r²SCAN predicts that Heusler Ru2NbAl has a formation energy per atom of -0.75 eV/atom.

r2SCAN with HSE06 band edges predicts that the point defect Mg_In in Bi3In5S12 (#12) (2c (0, 0, 0.5)) has a (+/-) CTL above the VBM of 0.12 eV and a (+/-) CTL below the CBM of 1.98 eV.

r2SCAN+rVV10 gives K2Pb3(CO3)3F2 (#194) a V/N of 14.6 Å³ per atom. When K2Pb3(CO3)3F2 (P63/mmc) is measured, the volume is 14.87 Å³/atom (293 K, diffraction).

r2SCAN shifted to the HSE06 gap gives TlCu7S4 (#85) a n∞ of 3.11, an electronic contribution to the dielectric constant of 9.65, a RI at 589 nm of 3.86, a long-wavelength Δn of 0.050, a birefringence at 589 nm of 0.328 and an optical absorption edge at 1 μm⁻¹ (direct transitions only) of 2.01 eV.

MS1 predicts that NaAu3TiTe4 (P-43m) has a direction-averaged hole mass mh (harmonic mean) of 0.272 m0.

the study of adsorption in HSE06+D4 (starting from r2SCAN+rVV10's structures) gives the (100) surface of defect chalcopyrite ZnIn2Se4 a H* adsorption energy ΔE_ads (hybrid DFT, HSE06+D4) of 0.27 eV.

r2SCAN+rVV10 with HSE06 band edges predicts that the InGaN2(110) (Pmc2_1) [wurtzite (10-10)]/InPO4(010) (Cmcm) heterointerface has a valence band offset of InGaN2 with respect to InPO4 of 0.923 eV and a conduction band offset of InGaN2 with respect to InPO4 of -2.01 eV.

HSE gives ZnTe (P6422) a calculated energy gap of 1.28 eV. In experiments on ZnTe (sphalerite, F-43m), the band gap is 2.25 eV (at Γ).

GGA-PBEsol gives GeTe2 (#60) (under +6.75% shear between [100] and [001]) a frequency of the lowest Γ-point optical mode (negative values denote imaginary frequencies) of 15.38 cm⁻¹.

r²SCAN gives Cu4Au3Al2 (#2) a second-order elastic constant C24 of 0.2 GPa, a second-order elastic constant C25 of 11.4 GPa, a second-order elastic constant C26 of -3.5 GPa, a second-order elastic constant C34 of -8.8 GPa, a second-order elastic constant C35 of 3.8 GPa and a second-order elastic constant C36 of -1.8 GPa.

r2SCANh gives ZnMo3Te2Se2 (#2) a calculated smallest direct band-gap energy Eg,dir of 1.51 eV and a crystal density of 7.17 g/cm3.

r²SCAN gives SrPtCuGa2 (#129) a V/N of 19.3 Å³ per atom.

r²SCAN predicts that MgTa2O6 (#60) has an average Bader volume per Mg atom of 4.7 Å^3, an average Bader volume per Ta atom of 9.3 Å^3 and an average Bader volume per O atom of 13.1 Å^3.

r2SCAN+rVV10 gives CdGa2Br2Cl6 (#147) a Cd 4d orbital occupancy per atom of 10, a mean energy of the filled cadmium 4d states measured from the valence band edge of -8.10 eV, a Ga 4s orbital occupancy per atom of 0.9, a mean energy of the filled gallium 4s states measured from the valence band edge of -8.58 eV, a Ga 4p orbital occupancy per atom of 1.5 and a Br 4p orbital occupancy per atom of 5.3.

r²SCAN predicts that Mn3B (#82) has a plasma frequency of 1.05 eV, an RMS Fermi velocity of 1.07 ×10⁵ m/s and a λ × ρ0 of 50.9 ×10⁻¹⁶ Ω m².

r²SCAN gives PdCd (#62) a frequency of the lowest Γ-point optical mode (negative values denote imaginary frequencies) of 62.80 cm⁻¹.

PET-OMat-S (machine-learned potential) predicts that PuB2C (#166) (under biaxial strain of +4.5% in the (10-10) plane, other dimensions fixed) has an E_strained − E_unstrained of 45.74 meV atom⁻¹ and an average in-plane stress (tensile positive) of 13.20 GPa.

r²SCAN gives the (001) surface of LaPdAsO (P4/nmm) (ending in La over 2 O and, on the other side, ending in As over 2 Pd) a γ_avg of 0.98 J m-2 and a mean surface stress (fxx + fyy)/2 (tension positive) of -1.2 N/m.

r²SCAN predicts that CaYRh2 (#123) has a formation energy per atom of -0.63 eV/atom.

r²SCAN gives SrSi(PO4)2 (#12) an ε(0) of 9.2.

HSE06+SOC predicts that negative charge carriers (e⁻) in CuMg14AlO16 (#47) has a peak τ-scaled power factor σS²/τ at 300 K of 2.5 ×10¹⁰ W/(m K² s), a peak τ-scaled power factor σS²/τ at 600 K of 6.9 ×10¹⁰ W/(m K² s) and a peak τ-scaled power factor σS²/τ at 900 K of 13 ×10¹⁰ W/(m K² s).

r²SCAN predicts that La6MgSn2S14 (P3) (remark: signs depend on the cell's orientation) has a piezoelectric charge coefficient d11 of 0.1 pC/N, a piezoelectric charge coefficient d14 of 0.3 pC/N, a piezoelectric charge coefficient d15 of 2.8 pC/N, a piezoelectric charge coefficient d22 of -0.6 pC/N, a piezoelectric charge coefficient d31 of 18.2 pC/N and a piezoelectric charge coefficient d33 of -42.9 pC/N.

r2SCAN+rVV10 predicts that Ni3S2(01-12) (R32)/GaAs(110) (F-43m) has a shortest nearest-neighbour distance across the interface of 2.30 Å and a dipole-induced potential shift at the interface of -0.188 eV.

GGA-PBEsol gives Ba4Au4BiSb3 (#215) a V/N of 31.2 Å³ per atom.